DFT results

At the r²SCAN+rVV10 level, Fr3Sb2Cl9 (P-3m1, #164) shows a mean atoms-in-molecules (AIM) basin volume for Fr of 42.4 Å3, a mean atoms-in-molecules (AIM) basin volume for Sb of 18.2 Å3 and a mean atoms-in-molecules (AIM) basin volume for Cl of 32.9 Å3.

At the r2SCAN meta-GGA level, Mg2Pd3P (R-3m) shows a 4d orbital population per Pd atom (occupied states) of 9.4, a centre of gravity of the occupied Pd 4d states with respect to the Fermi energy of -3.78 eV, a 3p orbital population per P atom (occupied states) of 3.8 and a centre of gravity of the occupied P 3p states with respect to the Fermi energy of -5.04 eV.

According to DFT (PBEsol), the (001) surface of CaCo4Sn6 (I-42m) (13.9 Å film) has a surface energy σ of 1.15 J m-2.

According to RPBE, the (11-1) surface of Ca2Rh2In (C2/c) (remark: on (11−1), next to Ca and Rh) has a dissociation barrier of adsorbed N2 (RPBE) of 2.39 eV, a dissociative adsorption barrier of gas-phase N2 (RPBE) of 1.66 eV, a RPBE dissociative adsorption energy of N2 (adjacent fragments) of 0.18 eV and a RPBE energy of the N2 dissociation transition state relative to the gas-phase molecule and clean surface of 1.66 eV.

According to r2SCAN meta-GGA, ZnAu2O4 (I41/a, #88) has a bandgap pressure coefficient αP of 11.2 meV/GPa, a computed band gap volume deformation potential of -1.27 eV, a computed slope of the minimum direct gap vs. ln(V/V0) of -1.27 eV and a bulk modulus of elasticity of 113 GPa.

According to r2SCAN meta-GGA, SrRh2Ga (R-3m, #166) has a maximum ρλ over the transport axes of 21.5 ×10⁻¹⁶ Ω m².

According to r2SCAN meta-GGA, the (102) MnFe surface (P4/nmm, #129) has an electron work function of 4.37 eV.

According to r2SCAN meta-GGA, SrNi3Ge2 (P63/mmc, #194) has a G of 38.6 GPa, a Young's modulus E of 103 GPa, a ν of 0.33, a mass density of 6.83 g/cm³, a bulk modulus of elasticity of 97.4 GPa and a universal anisotropy of 0.92.

According to r²SCAN+U+rVV10, NaLiCo2Cl6 (C2/c, #15) has a 3d orbital population per Co atom (occupied states) of 7.2, a VBM-referenced center of mass of the occupied Co 3d partial DOS of -2.98 eV, a 3p orbital population per Cl atom (occupied states) of 5.7 and a VBM-referenced center of mass of the occupied Cl 3p partial DOS of -1.91 eV.

According to r2SCAN meta-GGA, NbMo2Si6 (C222, #21) (remark: metallic, and in good metals electrons carry most of the heat) has an electronic thermal conductivity from the Wiedemann–Franz law at 300 K of 17 W m⁻¹ K⁻¹, a Pugh's ratio B/G of 1.26, a compressional wave velocity of 8.36 km s⁻¹, a transverse sound velocity of 5.19 km s⁻¹, an average sound velocity of 5.72 km s⁻¹, a Debye temperature θD of 711 K and a κ_min of 1.8 W m⁻¹ K⁻¹.

At the r²SCAN+rVV10 level, CaYAgTe2Se (Cmcm) shows a hull distance of 60 meV/atom, a cohesive energy per atom of 4.35 eV atom⁻¹, a mass density of 5.81 g/cm³ and a ΔEf with SOC of -1.440 eV atom⁻¹.

According to r²SCAN+U+rVV10 shifted to the HSE06 gap, Na2CaMnCl6 (R3, #146) has a long-wavelength refractive index of 1.68, a clamped-ion dielectric permittivity ε(∞) of 2.83, an index of refraction n for 589 nm light of 1.70, an optical birefringence (λ → ∞) of 0.003, a birefringence at 589 nm of 0.003 and an Abbe number (νd) of 43.

At the r²SCAN with HSE06 band edges level, interstitial hydrogen (H_i) in Na2Ba2UO2S4 (P-1, #2) shows a 0–0 transition energy for hole capture starting from charge state 0 of 1.35 eV, a lattice relaxation energy for hole capture by the 0 charge state of 0.53 eV, an average phonon energy ⟨ħω⟩ for hole trapping at a defect of charge 0 of 57 meV, a lower limit on the Huang–Rhys factor for hole capture by a center of charge 0 of 9.2, a classical activation energy for non-radiative capture of a hole by the defect with charge 0 of 0.33 eV and a PL band maximum ħω_max for radiative capture of a VBM hole in charge state 0 of 0.83 eV.

According to DFT (PBEsol), BaCdO2 (P4/nmm, #129) has a mean atomic volume of 17.5 Å^3/atom. Experimentally, BaCdO2 (Pnma) has a volume of 16.86 Å³/atom (diffraction).

According to SevenNet-l3i5 (machine-learned potential), yttrium selenide fluoride (P4/nmm, #129) has a mean atomic volume of 21.0 Å^3/atom. When YSeF (Pnma) is measured, the volume is 21.28 Å³/atom (diffraction).

At the r2SCAN meta-GGA level, Hg2Zn2S3Te (Pm) shows a cell length a of 7.116 Å, a b-axis length of 4.095 Å and a cell length c of 13.62 Å.

At the r2SCAN meta-GGA level, Ti4CN3 (Pm-3m) shows a one-dimensional r.m.s. amplitude of vibration of titanium atoms at 0 K of 0.038 Å, a one-dimensional r.m.s. amplitude of vibration of carbon atoms at 0 K of 0.049 Å and a one-dimensional r.m.s. amplitude of vibration of nitrogen atoms at 0 K of 0.049 Å.

At the HSE06 hybrid DFT level, AgMgInSe3 (Cm, #8) shows a computed minimum direct band gap of 1.25 eV and a computed Eg (with SOC) of 1.21 eV.

According to r2SCAN meta-GGA, Sc3Zr3CuTe2 (P-62m, #189) has a B0 of 90 GPa.

At the r2SCAN meta-GGA level, Gd3NiAlS7 (P63, #173) shows a stiffness coefficient c11 of 113 GPa, a stiffness coefficient c12 of 34.5 GPa, a stiffness coefficient c13 of 48.5 GPa, a stiffness coefficient c33 of 107 GPa and a stiffness coefficient c44 of 39.5 GPa.

At the DFT-LDA level, 1T-niobium(IV) telluride shows a mean density of states in a window of roughly ±0.2 eV centred on EF of 0.686 states/eV per atom and an average band velocity magnitude at EF of 4.266 10⁵ m/s.

At the r2SCAN meta-GGA level, tetragonal barium molybdate(VI) (biaxially strained by -1.5% in the (001) plane) shows a cell length a of 5.532 Å, a cell length c of 12.96 Å, a mass density of 4.979 g/cm³, a nearest-neighbor distance averaged over all atoms of 1.933 Å, a minimum first-shell coordination distance d_min of Mo of 1.770 Å and a d_max from Mo to its first coordination shell of 1.770 Å. As measured, unstrained BaMoO4 (I41/a) has a density of 4.975 g/cm³ (298 K). As measured, unstrained BaMoO4 (tetragonal, I41/a) has a = 5.58, c = 12.82 Å.

At the r2SCAN meta-GGA level, Co5Ga3 (Cmmm, #65) shows a ΔHf of -0.14 eV atom⁻¹.

According to PET-MAD-S 1.6 (machine-learned potential), Ti3ZnN2 (P63/mmc, #194) (remark: without LO-TO splitting) has a highest phonon wavenumber at q = 0 (without LO–TO splitting) of 574 1/cm.

At the r²SCAN+rVV10 level, Ra5Se4S (Immm) shows a computed Eg of 2.53 eV.

At the r²SCAN+rVV10 shifted to the HSE06 gap level, Tl2OsBr4Cl2 (C2/m, #12) shows a long-wavelength refractive index of 2.34, a clamped-ion dielectric permittivity ε(∞) of 5.49, an index of refraction n for 589 nm light of 2.54, an optical birefringence (λ → ∞) of 0.078, a birefringence at 589 nm of 0.066 and a lowest photon energy with direct absorption coefficient α_dir ≥ 1 μm⁻¹ of 1.41 eV.

According to r²SCAN+rVV10 with HSE06 band edges, an ErMg(110)/AlSb(110) stack (remark: this method failed a lab check: a barrier's change between two metals on one substrate; 4f levels left out) has an electron injection barrier of 0.81 eV and a hole injection barrier of 0.75 eV.

At the r2SCAN meta-GGA level, Ti2Pd2Ag2InAl (P-4m2, #115) shows a principal component of the electric field gradient at the palladium site of 3.39 ×10²¹ V/m², a (Vxx − Vyy)/Vzz at the Pd site of 0.58, an absolute value of the nuclear quadrupole coupling constant of palladium of 54.1 MHz, a highest Pd NQR frequency of 15.4 MHz, a principal component of the electric field gradient at the silver site of -1.22 ×10²¹ V/m² and a (Vxx − Vyy)/Vzz at the Ag site of 0.05.

At the r²SCAN+rVV10 level, MgZn2P2 (Fdd2, #43) shows a mean atomic volume of 18.7 Å^3/atom.

According to r2SCAN meta-GGA, DyAu2Si2 (I4/mmm) has a free-carrier plasma frequency of 5.1 eV, a r.m.s. band velocity at the Fermi level of 0.86 ×10⁶ m/s, a N(EF) for both spins of 0.24 per eV per atom, an EPC constant λ of 0.41, an electron–phonon transport coupling constant λtr of 0.42 and a phonon energy ħω where cumulative λtr(ω) reaches λtr/2 of 9.8 meV.

According to HSE06+BSE, C6H12N2PdS4 (P-1, #2) has an EX (lowest bright state) of 2.413 eV.

At the MACE-MPA-0 (machine-learned potential) level, CdPtSn (F-43m, #216) (remark: without LO-TO splitting) shows a highest phonon wavenumber at q = 0 (without LO–TO splitting) of 123 1/cm.